Calculated properties

rock-salt LiCl (#225); r²SCAN; average volume per atom 16.6 A^3/atom [experiment: volume = 17.00 Å³/atom (diffraction)]
MoTaC2 (#164); SevenNet-0 (machine-learned potential) (remark: without LO-TO splitting); highest optical phonon frequency at Γ 630 1/cm